Calculated properties

Within r²SCAN, ZnV₃C (space group Cmcm) is found to have a cohesive energy of 4.95 eV/atom, a states at Fermi level of 0.63 per eV per atom, an unenhanced Sommerfeld coefficient of 7.45 mJ/(mol K²) and a density of 6.41 g/cm³.
Mg₂CaSb₂ (space group P-3m1) was studied in GGA-PBEsol, where its entropy at 298.15 K equals 179.40 J/(mol K).
Experimentally, GaSb (F-43m) has a standard entropy of 76.1 J/(mol K) (298.15 K, evaluated compilation). wurtzite GaSb (space group P63mc) was studied in r2SCAN+rVV10, where its vibrational entropy (50 K) equals 12.2 J/(mol K), its vibrational entropy (100 K) equals 30.2 J/(mol K), its vibrational entropy (200 K) equals 58.0 J/(mol K), its vibrational entropy (298 K) equals 76.4 J/(mol K), its vibrational entropy (600 K) equals 110.2 J/(mol K) and its vibrational entropy (1000 K) equals 135.6 J/(mol K).
Fe₁₂Ce₂P₇ (space group P-6) was studied in r²SCAN, where its energy above hull equals 38 meV/atom, its cohesive energy equals 4.71 eV/atom, its states at Fermi level equals 0.25 per eV per atom, its unenhanced Sommerfeld coefficient equals 12.4 mJ/(mol K²) and its density equals 7.40 g/cm³.